Calculated properties

Task: estimate the DFT (r2SCAN) result for Rb2Sb2OF10 (P21/c).
Answer: ratio of bulk to shear moduli (K/G) 1.86, longitudinal speed of sound 2.55 km s⁻¹, vt 1.43 km s⁻¹, average speed of sound 1.59 km s⁻¹, Debye temperature (ΘD) 184 K and κph,min 0.46 W m⁻¹ K⁻¹

Task: estimate the DFT (r2SCAN) result for Y2RuRh (#123) (remark: metallic, and in good metals electrons carry most of the heat).
Answer: ratio of bulk to shear moduli (K/G) 2.50, longitudinal speed of sound 4.75 km s⁻¹, vt 2.42 km s⁻¹, average speed of sound 2.72 km s⁻¹, Debye temperature (ΘD) 299 K and κph,min 0.73 W m⁻¹ K⁻¹

Task: estimate the DFT (r2SCAN) result for BaLaAu2Sn2 (#164) (remark: metallic, and in good metals electrons carry most of the heat).
Answer: ratio of bulk to shear moduli (K/G) 2.08, longitudinal speed of sound 3.25 km s⁻¹, vt 1.76 km s⁻¹, average speed of sound 1.96 km s⁻¹, Debye temperature (ΘD) 190 K and κph,min 0.40 W m⁻¹ K⁻¹

Task: estimate the DFT (r2SCAN) result for Cu2GaAlSe4 (#82).
Answer: ratio of bulk to shear moduli (K/G) 2.22, longitudinal speed of sound 4.69 km s⁻¹, vt 2.48 km s⁻¹, average speed of sound 2.78 km s⁻¹, Debye temperature (ΘD) 296 K and κph,min 0.69 W m⁻¹ K⁻¹

Task: estimate the r²SCAN+rVV10 result for bismuth trisulfide (#167).
Answer: ratio of bulk to shear moduli (K/G) 5.32, longitudinal speed of sound 3.41 km s⁻¹, vt 1.32 km s⁻¹, average speed of sound 1.50 km s⁻¹, Debye temperature (ΘD) 148 K and κph,min 0.37 W m⁻¹ K⁻¹
In the lab, Bi2S3 (Pnma) shows a longitudinal speed of sound of 2.864 km/s, a transverse speed of sound of 1.6 km/s and a mean speed of sound of 1.781 km/s.

Q: What does DFT (r2SCAN) give for Sr3Al2ZrO8 (P-3m1)?
A: The ratio of bulk to shear moduli (K/G) is 1.92, the longitudinal speed of sound is 6.48 km s⁻¹, the vt is 3.59 km s⁻¹, the average speed of sound is 4.00 km s⁻¹, the Debye temperature (ΘD) is 495 K and the κph,min is 1.3 W m⁻¹ K⁻¹.

Q: What does DFT (r2SCAN) give for Zr3Ni3Sb4 (#220)?
A: The ratio of bulk to shear moduli (K/G) is 1.86, the longitudinal speed of sound is 5.16 km s⁻¹, the vt is 2.89 km s⁻¹, the average speed of sound is 3.21 km s⁻¹, the Debye temperature (ΘD) is 360 K and the κph,min is 0.86 W m⁻¹ K⁻¹.

Task: estimate the DFT (r2SCAN) result for Nb6GaGe (#200) (remark: metallic, and in good metals electrons carry most of the heat).
Answer: ratio of bulk to shear moduli (K/G) 3.23, longitudinal speed of sound 5.46 km s⁻¹, vt 2.56 km s⁻¹, average speed of sound 2.88 km s⁻¹, Debye temperature (ΘD) 332 K and κph,min 0.89 W m⁻¹ K⁻¹

Q: What does r²SCAN+U give for calcite-type chromium(III) borate?
A: The ratio of bulk to shear moduli (K/G) is 1.71, the longitudinal speed of sound is 9.49 km s⁻¹, the vt is 5.44 km s⁻¹, the average speed of sound is 6.04 km s⁻¹, the Debye temperature (ΘD) is 875 K and the κph,min is 2.7 W m⁻¹ K⁻¹.

Task: estimate the DFT (r2SCAN) result for Zr3CoGa5 (#189) (remark: metallic, and in good metals electrons carry most of the heat).
Answer: ratio of bulk to shear moduli (K/G) 1.53, longitudinal speed of sound 5.72 km s⁻¹, vt 3.38 km s⁻¹, average speed of sound 3.74 km s⁻¹, Debye temperature (ΘD) 437 K and κph,min 1.1 W m⁻¹ K⁻¹

Q: What does DFT (r2SCAN) give for Mg14InBi (#187) (remark: metallic, and in good metals electrons carry most of the heat)?
A: The ratio of bulk to shear moduli (K/G) is 2.36, the longitudinal speed of sound is 4.66 km s⁻¹, the vt is 2.43 km s⁻¹, the average speed of sound is 2.72 km s⁻¹, the Debye temperature (ΘD) is 285 K and the κph,min is 0.66 W m⁻¹ K⁻¹.

Task: estimate the DFT (r2SCAN) result for ScTi3Rh12 (#123) (remark: metallic, and in good metals electrons carry most of the heat).
Answer: ratio of bulk to shear moduli (K/G) 1.93, longitudinal speed of sound 6.20 km s⁻¹, vt 3.43 km s⁻¹, average speed of sound 3.83 km s⁻¹, Debye temperature (ΘD) 471 K and κph,min 1.2 W m⁻¹ K⁻¹

Q: What does DFT (r2SCAN) give for protactinium (#139) (remark: metallic, and in good metals electrons carry most of the heat)?
A: The ratio of bulk to shear moduli (K/G) is 2.15, the longitudinal speed of sound is 3.22 km s⁻¹, the vt is 1.72 km s⁻¹, the average speed of sound is 1.93 km s⁻¹, the Debye temperature (ΘD) is 197 K and the κph,min is 0.44 W m⁻¹ K⁻¹.
Experiment gives it a Debye temperature of 185 K (calorimetric, limit T to 0 K).

Task: estimate the DFT (r2SCAN) result for RuIr5 (#65) (remark: metallic, and in good metals electrons carry most of the heat).
Answer: ratio of bulk to shear moduli (K/G) 1.52, longitudinal speed of sound 5.79 km s⁻¹, vt 3.43 km s⁻¹, average speed of sound 3.80 km s⁻¹, Debye temperature (ΘD) 468 K and κph,min 1.2 W m⁻¹ K⁻¹

Task: estimate the DFT (r2SCAN) result for CuZnAs (P63mc).
Answer: ratio of bulk to shear moduli (K/G) 2.58, longitudinal speed of sound 4.40 km s⁻¹, vt 2.23 km s⁻¹, average speed of sound 2.50 km s⁻¹, Debye temperature (ΘD) 285 K and κph,min 0.72 W m⁻¹ K⁻¹

Task: estimate the DFT (r2SCAN) result for Ag4AuF5 (#71).
Answer: ratio of bulk to shear moduli (K/G) 5.70, longitudinal speed of sound 3.25 km s⁻¹, vt 1.22 km s⁻¹, average speed of sound 1.39 km s⁻¹, Debye temperature (ΘD) 165 K and κph,min 0.51 W m⁻¹ K⁻¹

Task: estimate the DFT (r2SCAN) result for Y2CoPdGe4 (#38) (remark: metallic, and in good metals electrons carry most of the heat).
Answer: ratio of bulk to shear moduli (K/G) 2.78, longitudinal speed of sound 4.81 km s⁻¹, vt 2.37 km s⁻¹, average speed of sound 2.66 km s⁻¹, Debye temperature (ΘD) 300 K and κph,min 0.76 W m⁻¹ K⁻¹

Task: estimate the DFT (r2SCAN) result for BaHgSn (#194) (remark: metallic, and in good metals electrons carry most of the heat).
Answer: ratio of bulk to shear moduli (K/G) 1.47, longitudinal speed of sound 3.07 km s⁻¹, vt 1.83 km s⁻¹, average speed of sound 2.03 km s⁻¹, Debye temperature (ΘD) 186 K and κph,min 0.36 W m⁻¹ K⁻¹

Q: What does DFT (r2SCAN) give for LaIrCuGa2 (#129) (remark: metallic, and in good metals electrons carry most of the heat)?
A: The ratio of bulk to shear moduli (K/G) is 2.10, the longitudinal speed of sound is 4.28 km s⁻¹, the vt is 2.31 km s⁻¹, the average speed of sound is 2.58 km s⁻¹, the Debye temperature (ΘD) is 290 K and the κph,min is 0.71 W m⁻¹ K⁻¹.

Q: What does DFT (r2SCAN) give for NbFePt6 (#123) (remark: metallic, and in good metals electrons carry most of the heat)?
A: The ratio of bulk to shear moduli (K/G) is 2.68, the longitudinal speed of sound is 4.61 km s⁻¹, the vt is 2.30 km s⁻¹, the average speed of sound is 2.58 km s⁻¹, the Debye temperature (ΘD) is 311 K and the κph,min is 0.84 W m⁻¹ K⁻¹.

Q: What does DFT (r2SCAN) give for NbCoPd (#63) (remark: metallic, and in good metals electrons carry most of the heat)?
A: The ratio of bulk to shear moduli (K/G) is 2.84, the longitudinal speed of sound is 5.35 km s⁻¹, the vt is 2.62 km s⁻¹, the average speed of sound is 2.94 km s⁻¹, the Debye temperature (ΘD) is 360 K and the κph,min is 0.99 W m⁻¹ K⁻¹.

Task: estimate the DFT (r2SCAN) result for Sc4Co2PdZn (#166) (remark: metallic, and in good metals electrons carry most of the heat).
Answer: ratio of bulk to shear moduli (K/G) 1.85, longitudinal speed of sound 5.40 km s⁻¹, vt 3.03 km s⁻¹, average speed of sound 3.37 km s⁻¹, Debye temperature (ΘD) 390 K and κph,min 0.97 W m⁻¹ K⁻¹

Q: What does DFT (r2SCAN) give for Ca2IrIn3 (#194) (remark: metallic, and in good metals electrons carry most of the heat)?
A: The ratio of bulk to shear moduli (K/G) is 1.67, the longitudinal speed of sound is 4.20 km s⁻¹, the vt is 2.42 km s⁻¹, the average speed of sound is 2.69 km s⁻¹, the Debye temperature (ΘD) is 281 K and the κph,min is 0.62 W m⁻¹ K⁻¹.

Task: estimate the DFT (r2SCAN) result for Ca2IrCuGa (Imm2) (remark: metallic, and in good metals electrons carry most of the heat).
Answer: ratio of bulk to shear moduli (K/G) 2.18, longitudinal speed of sound 4.25 km s⁻¹, vt 2.27 km s⁻¹, average speed of sound 2.53 km s⁻¹, Debye temperature (ΘD) 276 K and κph,min 0.65 W m⁻¹ K⁻¹

Q: What does r²SCAN+rVV10 give for Y4IrTe3 (#65) (remark: metallic, and in good metals electrons carry most of the heat)?
A: The ratio of bulk to shear moduli (K/G) is 1.94, the longitudinal speed of sound is 3.97 km s⁻¹, the vt is 2.19 km s⁻¹, the average speed of sound is 2.45 km s⁻¹, the Debye temperature (ΘD) is 239 K and the κph,min is 0.50 W m⁻¹ K⁻¹.

Task: estimate the DFT (r2SCAN) result for Sc2RuZnC (#123) (remark: metallic, and in good metals electrons carry most of the heat).
Answer: ratio of bulk to shear moduli (K/G) 1.69, longitudinal speed of sound 6.64 km s⁻¹, vt 3.82 km s⁻¹, average speed of sound 4.24 km s⁻¹, Debye temperature (ΘD) 502 K and κph,min 1.3 W m⁻¹ K⁻¹

Q: What does DFT (r2SCAN) give for Sr4Ca4Mg (#139) (remark: metallic, and in good metals electrons carry most of the heat)?
A: The ratio of bulk to shear moduli (K/G) is 2.87, the longitudinal speed of sound is 3.21 km s⁻¹, the vt is 1.56 km s⁻¹, the average speed of sound is 1.76 km s⁻¹, the Debye temperature (ΘD) is 146 K and the κph,min is 0.28 W m⁻¹ K⁻¹.

Q: What does DFT (r2SCAN) give for Y2Ni3ZnGa4 (#115) (remark: metallic, and in good metals electrons carry most of the heat)?
A: The ratio of bulk to shear moduli (K/G) is 2.96, the longitudinal speed of sound is 4.82 km s⁻¹, the vt is 2.33 km s⁻¹, the average speed of sound is 2.62 km s⁻¹, the Debye temperature (ΘD) is 307 K and the κph,min is 0.82 W m⁻¹ K⁻¹.

Task: estimate the DFT (r2SCAN) result for LaY4Pd5 (#123) (remark: metallic, and in good metals electrons carry most of the heat).
Answer: ratio of bulk to shear moduli (K/G) 3.24, longitudinal speed of sound 4.09 km s⁻¹, vt 1.91 km s⁻¹, average speed of sound 2.16 km s⁻¹, Debye temperature (ΘD) 229 K and κph,min 0.56 W m⁻¹ K⁻¹

Q: What does DFT (r2SCAN) give for Sc6MgRh5 (#71) (remark: metallic, and in good metals electrons carry most of the heat)?
A: The ratio of bulk to shear moduli (K/G) is 2.50, the longitudinal speed of sound is 5.46 km s⁻¹, the vt is 2.79 km s⁻¹, the average speed of sound is 3.13 km s⁻¹, the Debye temperature (ΘD) is 360 K and the κph,min is 0.92 W m⁻¹ K⁻¹.

Task: estimate the DFT (r2SCAN) result for WMo2 (Fmmm) (remark: metallic, and in good metals electrons carry most of the heat).
Answer: ratio of bulk to shear moduli (K/G) 2.07, longitudinal speed of sound 5.98 km s⁻¹, vt 3.24 km s⁻¹, average speed of sound 3.62 km s⁻¹, Debye temperature (ΘD) 430 K and κph,min 1.1 W m⁻¹ K⁻¹

Q: What does r²SCAN+rVV10 give for MnSeF (#156) (remark: metallic, and in good metals electrons carry most of the heat)?
A: The ratio of bulk to shear moduli (K/G) is 2.75, the longitudinal speed of sound is 3.40 km s⁻¹, the vt is 1.68 km s⁻¹, the average speed of sound is 1.89 km s⁻¹, the Debye temperature (ΘD) is 217 K and the κph,min is 0.56 W m⁻¹ K⁻¹.